Calculated properties

r²SCAN run on CaSc3Fe in No. 221 finished: minimum Sc–Fe interatomic distance = 2.50 Å, minimum Ca–Sc interatomic distance = 3.54 Å
r²SCAN run on Sn3CSi6 in No. 8 finished: heat of formation = 0.24 eV/atom
r²SCAN+rVV10 run on 1L-MoSSe (Se side down) contacted by hafnium nitride (100) finished: unrelaxed work of separation W_sep = 1.18 J/m^2, sheet-to-surface distance = 2.93 Å, work function Φ of the contact = 2.24 eV, change in vacuum level upon adsorption of the 2D material = 2.52 eV
r²SCAN+rVV10 shifted to the HSE06 gap run on RbAcSnS4 in No. 11 finished: absorption threshold for vertical transitions at α = 1 μm⁻¹ = 3.38 eV, theoretical E_onset − E_g = 0.10 eV, absorption threshold for vertical transitions at α = 10 μm⁻¹ = 4.01 eV, direct contribution to the absorption coefficient at 589 nm = 0.00 per μm, photovoltaic efficiency limit of a 0.5 μm film from direct optical transitions = 1.7 %
r²SCAN run on GaB3As3Sb in P3m1 finished: frequency of the lowest Γ-point optical mode (negative values denote imaginary frequencies) = 66.22 cm⁻¹
r²SCAN+rVV10 run on BaY2(O2)F6(100) surface in No. 12 finished: surface energy σ = 0.63 J/m^2
r²SCAN run on Y2Bi2O7 in No. 227 finished: heat of formation = -2.25 eV/atom
Boltzmann equation in the hybrid HSE06 run on chalcopyrite CdGeP2 finished: relative coherence contribution to the lattice thermal conductivity at room temperature (BTE, HSE06) = 0.81 %, κ_L,max/κ_L,min at room temperature (HSE06, BTE) = 1.00, phonon thermal conductivity κ_ph in the direction where it is lowest, from the Boltzmann equation with HSE06 at room temperature = 15.59 W/m·K, average phonon linewidth as a percentage of frequency at room temperature from a BTE calculation at the HSE06 level = 0.65 %, mean phonon thermal conductivity at room temperature from Boltzmann transport with the HSE06 hybrid functional = 15.59 W/m·K, HSE06 mean lattice thermal conductivity κ_lat at room temperature including boundary scattering in 20 nm grains = 2.3 W/m·K [measured: thermal conductivity = 0.11 W/(cm K) (polycrystal, 298.2 K, n-type, stoichiometric)]
r²SCAN+rVV10 run on BaBi2O4 in R-3m finished: m_e* = 1.90 m₀
HSE06 run on LiYOSe in No. 129 finished: theoretical lowest direct bandgap = 3.58 eV, theoretical band gap with SOC = 3.45 eV
r²SCAN with spin–orbit coupling run on Y2Co3Ni in No. 166 finished: μ_orb of Y (spins ∥ c) = -0.003 Bohr magnetons, μ_orb of Co (spins ∥ c) = 0.068 Bohr magnetons, μ_orb of Ni (spins ∥ c) = 0.011 Bohr magnetons, orbital moment per Co atom (M ∥ a) = 0.063 Bohr magnetons
r²SCAN run on PrNiGe3 in No. 65 finished: phonon energy at 50% accumulation of the 77 K electrical resistivity = 11 meV
r²SCAN run on Sr4CaO5 in I4/m finished: centre of the most intense infrared absorption band = 210 cm⁻¹, maximum IR mode intensity = 3100 km/mol, total IR intensity = 6438 km/mol, ω_LO,max = 493 cm⁻¹
MS1 run on CsPbInCl6 in No. 149, uniaxially strained by -2.4% along [11-20] finished: theoretical lowest direct band-gap energy E_dir = 4.061 eV
evGW0 from r²SCAN run on CH4O2N2 in No. 19 finished: E_g^dir (evGW₀) = 9.42 eV
WC+SOC run on AuPb in No. 194 finished: theoretical electronic band gap = 0.00 eV
r²SCAN+U run on K2Fe(HPO4)(H2PO4)F2 in P21 finished: m_e* = 33.00 m₀
PBEsol run on ZnIn2TiO6 in No. 146 finished: static k value = 21.8
r²SCAN run on W3Al4Ge2 in No. 5 finished: 450 nm reflectance = 42 %, 550 nm reflectance = 44 %, 633 nm reflectance = 46 %, 650 nm reflectance = 45 %
r²SCAN run on Pt5GaP(112) surface in No. 123 finished: surface energy σ = 1.47 J/m^2
r²SCAN+rVV10 with HSE06 band edges run on P4/nmm SnO(001) on I41/a AgTcO4(001) finished: valence band offset ΔE_v (positive if lower in AgTcO4) = 1.96 eV, conduction band offset ΔE_c (positive if lower in AgTcO4) = -0.316 eV
r²SCAN run on Ba2YF7 in No. 14 finished: volume = 16.6 Å^3/atom
r²SCAN shifted to the HSE06 gap run on SrLa2HfO6 in No. 146 finished: refractive index at 589 nm (E ⊥ c) = 2.01, refractive index n in the crystallographic c direction at λ = 589 nm = 1.97
r²SCAN+rVV10 with HSE06 band edges run on cubic lanthanum aluminate (100) on top of AlGaN2(100) [wurtzite (11-20)] finished: valence band offset ΔE_v (positive if lower in AlGaN2) = -1.91 eV, conduction band offset ΔE_c (positive if lower in AlGaN2) = -1.43 eV
r²SCAN run on In2Ga3AlP6 in No. 115 (remark: without LO-TO splitting) finished: highest-frequency Γ mode without LO–TO splitting = 447 cm⁻¹
r²SCAN and r²SCAN+rVV10 run on zinc-blende CdSe in F-43m finished: largest electro-optic tensor element r_ij = 4.65 pm/V, (n³r)_max = 77.6 pm/V, maximum electro-optic figure of merit n³r/ε (ε along the field) = 7.86 pm/V, refraction index = 2.556 [measured: CdSe (phase not stated): refractive index = 2.55 (below the gap)]
PET-OMAD-S (machine-learned potential) run on rock-salt InTe, uniaxially strained by +1.2% along [111] finished: energy difference ΔE with respect to the unstrained lattice = 0.490 meV atom⁻¹, tension-positive uniaxial stress = 0.454 GPa
r²SCAN run on Sc4Rh7Ge6 in Im-3m, neutral Sc vacancy, Sc-rich finished: E_f (unrelaxed) = 4.19 eV, change in total magnetic moment = 0.0 Bohr magnetons
r²SCAN run on In3PaF8 in Pm-3m finished: electron occupation of the 5s subshell per indium atom = 1.8, centre of gravity of the occupied In 5s states with respect to the top of the valence band = -1.03 eV, electron occupation of the 5p subshell per indium atom = 0.4, centre of gravity of the occupied In 5p states with respect to the top of the valence band = -4.14 eV, electron occupation of the 6d subshell per protactinium atom = 1.3, centre of gravity of the occupied Pa 6d states with respect to the top of the valence band = -5.35 eV
Boltzmann equation in the hybrid HSE06 run on CdNi2O4 in I41/amd (remark: without scattering by spins) finished: κ_L,max/κ_L,min at room temperature (HSE06, BTE) = 1.88, phonon thermal conductivity κ_ph in the direction where it is lowest, from the Boltzmann equation with HSE06 at room temperature = 7.41 W/m·K, HSE06 lattice thermal conductivity κ_lat at room temperature, averaged over x, y and z = 11.7 W/m·K
LDA run on SrMgSi in P42/mmc finished: volume = 28.3 Å^3/atom
BEEF-vdW run on CaCu5-type SrPt5 finished: volume = 19.5 Å^3/atom [measured: volume = 18.35 Å³/atom (diffraction)]